Simulation summary

crystal & space group & system & method & remark & result & observed \\
\hline
monoclinic BeCsBrCl₂ & Cc, no. 9 & - & MS2 & doubtful & hole effective mass m_h* harmonically averaged over directions 2.629 m_0 & - \\
hexagonal ZnCaOTe & P6₃mc, no. 186 & - & PBEsol+U & - & hole effective mass m_h* harmonically averaged over directions 0.311 m_0 & - \\
tetragonal MnTl₂SiS₄ & I-42m, no. 121 & at the lattice parameters of Tl₂MnSiSe₄ & r²SCAN & doubtful & hole effective mass m_h* harmonically averaged over directions 1.970 m_0 & - \\
tetragonal PtSr₂H₄ & I4/mmm, no. 139 & - & r2SCAN+D3(BJ) & - & hole effective mass m_h* harmonically averaged over directions 0.513 m_0 & - \\
half-Heusler BiNiY & F-43m, no. 216 & 4 GPa & LDA & doubtful: the gap is so narrow that the bands may be inverted & hole effective mass m_h* harmonically averaged over directions 0.224 m_0 & BiNiY (F-43m) at ambient pressure: hole mass = 0.4 m_e (powder, 300 K, density-of-states mass from Seebeck and Hall data) \\
C4H5BrClN3 & P-1 & - & HISS & doubtful & hole effective mass m_h* harmonically averaged over directions 1.512 m_0 & - \\
rhombohedral yttrium tribromide & R-3, no. 148 & sheet, layer count 4 & r2SCAN+D3(BJ)-ATM & - & hole effective mass m_h* harmonically averaged over directions 5.876 m_0 & - \\
tetragonal Al₂In₃Sc₂N₇ & I4mm, no. 107 & - & r2SCAN-L & doubtful: the gap is so narrow that the bands may be inverted & hole effective mass m_h* harmonically averaged over directions 0.589 m_0 & - \\
tetragonal ZnMg₂SeTe₂ & I-4m2, no. 119 & - & PBEsol & - & hole effective mass m_h* harmonically averaged over directions 0.344 m_0; modulus of rigidity (Hill average) 16.14 GPa; aggregate Young's modulus Y (VRH) 43.15 GPa; elastic constant C11 71.66 GPa; elastic constant C12 24.02 GPa & - \\
monoclinic KHClI & Pm, no. 6 & - & HSE06 & doubtful & hole effective mass m_h* harmonically averaged over directions 1.405 m_0 & - \\
trigonal PtTiHfS₆ & P3m1, no. 156 & - & r2SCAN+D3(BJ) & doubtful & hole effective mass m_h* harmonically averaged over directions 1.028 m_0 & - \\
rhombohedral Zn₄Mg₃Se₇ & R3m, no. 160 & - & r2SCAN+SOC & - & hole effective mass m_h* harmonically averaged over directions 0.409 m_0 & - \\
trigonal Zr₂HfS₄Se₂ & P-3m1, no. 164 & - & r2SCAN+D3(BJ) & - & hole effective mass m_h* harmonically averaged over directions 0.343 m_0; median of the optical transition energies 3.974 eV & - \\
NaCaBN2 & I-4m2 & - & N12 & doubtful & hole effective mass m_h* harmonically averaged over directions 3.966 m_0 & - \\
triclinic C₁₀H₂₀MgO₁₂ & P-1, no. 2 & 0.5 GPa & rVV10 & doubtful & hole effective mass m_h* harmonically averaged over directions 4.107 m_0 & - \\
CaBAsO5 & P3121 & on the lattice of CaBPO5 & r²SCAN & doubtful & hole effective mass m_h* harmonically averaged over directions 1.361 m_0 & - \\
monoclinic Ca₄Sr₂Te₃Se₃ & C2/m, no. 12 & - & AM05 & - & hole effective mass m_h* harmonically averaged over directions 0.370 m_0 & - \\
rhombohedral B₅PAs₄ & R3m, no. 160 & - & SCAN & - & hole effective mass m_h* harmonically averaged over directions 0.242 m_0 & - \\
rhombohedral GaIn₃Se₃S & R3m, no. 160 & +3.6% shear, axes [11-20] and [0001] & rev-vdW-DF2 & doubtful: the gap is so narrow that the bands may be inverted & hole effective mass m_h* harmonically averaged over directions 0.093 m_0 & - \\
In2S2Se & I41md & - & HSE06 & doubtful & hole effective mass m_h* harmonically averaged over directions 0.945 m_0 & - \\
CCl4 & I-42m & - & r2SCAN+D3(BJ) & - & hole effective mass m_h* harmonically averaged over directions 2.197 m_0; median of the optical transition energies 11.32 eV & - \\
rhombohedral Al₅Ga₂N₇ & R3m, no. 160 & - & PBEsol & - & hole effective mass m_h* harmonically averaged over directions 0.682 m_0; modulus of rigidity (Hill average) 114.4 GPa; aggregate Young's modulus Y (VRH) 287.6 GPa; elastic constant C11 388.1 GPa; elastic constant C12 119.5 GPa & - \\
MgPb2Se3 & P-3m1 & - & LDA & doubtful: the gap is so narrow that the bands may be inverted & hole effective mass m_h* harmonically averaged over directions 0.151 m_0 & - \\
orthorhombic InY₃S₆ & Cmc2₁, no. 36 & uniaxial [100] strain of -2.25% & PBEsol & doubtful & hole effective mass m_h* harmonically averaged over directions 0.578 m_0 & - \\
CrPtF6 & P-1 & on the lattice of CuPtF6 & HISS & - & hole effective mass m_h* harmonically averaged over directions 2.167 m_0; largest local magnetic moment (spin contribution) 2.507 Bohr magnetons & - \\
monoclinic AlGa₃PN₃ & Pm, no. 6 & - & r²SCAN & doubtful: the gap is so narrow that the bands may be inverted & hole effective mass m_h* harmonically averaged over directions 0.357 m_0 & - \\
HfZr2Se6 & P-31c & +2% biaxial strain in the (0001) plane, other dimensions held & GLLB-SC & - & hole effective mass m_h* harmonically averaged over directions 0.651 m_0 & - \\
orthorhombic Au₂TlKI₄ & I222, no. 23 & (010) biaxial strain, ε = -3.6% & HSE06 & doubtful: two programs disagree under PBEsol & hole effective mass m_h* harmonically averaged over directions 1.585 m_0 & - \\
tetragonal Ca₂TeH₂ & I4/mmm, no. 139 & - & r²SCAN & - & hole effective mass m_h* harmonically averaged over directions 0.526 m_0 & - \\
monoclinic C₂N₄O₄S₃ & C2/c, no. 15 & (001) plane strained biaxially by -3%, remaining dimensions unchanged & r2SCAN+D3(BJ) & - & hole effective mass m_h* harmonically averaged over directions 2.838 m_0; strain energy E_s 2.943 meV/atom; average in-plane normal stress (+ tensile, − compressive) -1.206 GPa & - \\
orthorhombic Zn₂HgSeTe₂ & Imm2, no. 44 & - & GLLB-SC & - & hole effective mass m_h* harmonically averaged over directions 0.148 m_0 & - \\
orthorhombic HgMg₃S₃Te & Pmm2, no. 25 & - & LDA & doubtful & hole effective mass m_h* harmonically averaged over directions 0.527 m_0 & - \\